Calculations on the point defect W$_\text{Cr}$ in CrCo$_2$Ni$_9$ [P4/mmm] (1/4 substitution) with vdW-DF2 yield a density of electronic states g(E) within roughly 0.4 eV on either side of the Fermi level of 1.400 states/eV per atom, a spin polarization near the Fermi level of -36.03 %, a net spin magnetic moment per cell of 33.01 Bohr magnetons and a largest single-site spin moment (m$_{max}$) of 1.740 Bohr magnetons. Calculations on Ti3Nb2Cr2 [C2/m] with mBEEF yield a density of electronic states g(E) within roughly 0.4 eV on either side of the Fermi level of 1.270 states/eV per atom. Measurements on LuNiO3 (Pnma) find an ordered moment of 1.4 μB (for Ni, the larger of two Ni sites' moments, at 2 K, by neutron diffraction, on a powder). Calculations on LuNiO3 [Pnma] (+2.25% shear strain between [010] and [100]) with GGA-PBEsol yield a density of electronic states g(E) within roughly 0.4 eV on either side of the Fermi level of 0.308 states/eV per atom, a spin polarization near the Fermi level of 2.52 %, a largest single-site spin moment (m$_{max}$) of 0.631 Bohr magnetons, a strain energy of 1.700 meV atom⁻¹ and a shearing stress (τ) of 2.409 GPa. Calculations on Ga$_2$Al$_3$O$_8$ [C2/m] with OFR2 yield a density of electronic states g(E) within roughly 0.4 eV on either side of the Fermi level of 0.390 states/eV per atom. With HSE, we obtain for the point defect Zr$_\text{Sc}$ in LaSc$_2$Zn [P4/mmm] (1/16 substitution) a density of electronic states g(E) within roughly 0.4 eV on either side of the Fermi level of 0.833 states/eV per atom. Calculations on the point defect Fe$_\text{Ru}$ in RuCo$_2$Ni [P$\bar{6}$m2] (1/9 substitution) with r²SCAN yield a density of electronic states g(E) within roughly 0.4 eV on either side of the Fermi level of 0.959 states/eV per atom, a spin polarization near the Fermi level of -33.69 % and a largest single-site spin moment (m$_{max}$) of 2.840 Bohr magnetons. Calculations on Co$_7$Cu [Fm$\bar{3}$m] with r²SCAN+rVV10 yield a density of electronic states g(E) within roughly 0.4 eV on either side of the Fermi level of 0.887 states/eV per atom, a spin polarization near the Fermi level of -70.91 % and a largest single-site spin moment (m$_{max}$) of 1.917 Bohr magnetons. Calculations on Ti substituting for Sc in BaSc2Pt2 [I4/mmm] (1 in 10) with GGA-PBEsol (remark: doubtful: the average over energy may be far from the value at the Fermi level itself, and can even change the other way) yield a density of electronic states g(E) within roughly 0.4 eV on either side of the Fermi level of 0.836 states/eV per atom. Calculations on Ca$_2$Ir$_2$Al$_7$Cd [P2/m] (lattice fixed to that of Ba$_2$Ir$_2$Al$_7$Cd) with HSE yield a density of electronic states g(E) within roughly 0.4 eV on either side of the Fermi level of 0.309 states/eV per atom. Calculations on In$_4$SeS [R3m] ((1,1) superlattice) with GGA-PBEsol yield a density of electronic states g(E) within roughly 0.4 eV on either side of the Fermi level of 0.335 states/eV per atom. With GFN1-xTB (tight binding), we obtain for the point defect P$_\text{Ge}$ (site 3 of 5) in Ge$_5$Si$_2$C [Pm] (1/20 substitution) a density of electronic states g(E) within roughly 0.4 eV on either side of the Fermi level of 0.208 states/eV per atom. With GGA-PBEsol, we obtain for Sn$_3$Cd$_4$SeTe$_6$ [C2/m] a density of electronic states g(E) within roughly 0.4 eV on either side of the Fermi level of 0.204 states/eV per atom. With LDA, we obtain for Bi$_2$SbTe$_4$ [Imma] a density of electronic states g(E) within roughly 0.4 eV on either side of the Fermi level of 0.364 states/eV per atom. With TM, we obtain for FePd$_5$Sb [P4/mmm] a density of electronic states g(E) within roughly 0.4 eV on either side of the Fermi level of 0.464 states/eV per atom and a largest single-site spin moment (m$_{max}$) of 3.396 Bohr magnetons. With SOGGA, we obtain for Ba2MgZnAl [Cm] a density of electronic states g(E) within roughly 0.4 eV on either side of the Fermi level of 0.750 states/eV per atom and an energy of mixing ΔE$_{mix}$ (reference states: Ba$_2$Zn$_2$Al and Ba$_2$Mg$_2$Al, both in space group Immm) of 10.79 meV atom⁻¹. Calculations on Zr4V3CrGe4 [C2/m] with HSE yield a density of electronic states g(E) within roughly 0.4 eV on either side of the Fermi level of 0.340 states/eV per atom. With r²SCAN-L, we obtain for the point defect N$_\text{C}$ (site 1 of 4) in Ta$_6$TiC$_7$ [R$\bar{3}$m] (14.3% N doping) a density of electronic states g(E) within roughly 0.4 eV on either side of the Fermi level of 0.333 states/eV per atom. With r²SCAN, we obtain for TiMn2B [Cmcm] a density of electronic states g(E) within roughly 0.4 eV on either side of the Fermi level of 0.650 states/eV per atom, a spin polarization near the Fermi level of 21.19 % and a largest single-site spin moment (m$_{max}$) of 1.001 Bohr magnetons. With WC, we obtain for BaSrAu$_6$Ga$_4$ [P6/mmm] (remark: doubtful) a density of electronic states g(E) within roughly 0.4 eV on either side of the Fermi level of 0.455 states/eV per atom. Calculations on CoPd$_4$In$_3$ [P2/m] with r²SCAN yield a density of electronic states g(E) within roughly 0.4 eV on either side of the Fermi level of 0.385 states/eV per atom and a largest single-site spin moment (m$_{max}$) of 1.958 Bohr magnetons. With HSE03, we obtain for ScSe$_2$ [C2/m] a density of electronic states g(E) within roughly 0.4 eV on either side of the Fermi level of 0.248 states/eV per atom. Calculations on Ru$_2$TaVO$_8$ [Imm2] with HSE yield a density of electronic states g(E) within roughly 0.4 eV on either side of the Fermi level of 0.291 states/eV per atom. With HSE12, we obtain for the point defect Fe$_\text{Pb}$ (site 2 of 2) in PtNiPb$_2$O$_6$ [R3] (1/6 substitution) (remark: not the ground state; doubtful: the cell isn't fully relaxed) a density of electronic states g(E) within roughly 0.4 eV on either side of the Fermi level of 0.012 states/eV per atom, a net spin magnetic moment per cell of 10 Bohr magnetons and a largest single-site spin moment (m$_{max}$) of 4.207 Bohr magnetons. Calculations on Ge substituting for V in V [Im-3m] (1 in 32) with GGA-PBEsol yield a density of electronic states g(E) within roughly 0.4 eV on either side of the Fermi level of 1.487 states/eV per atom.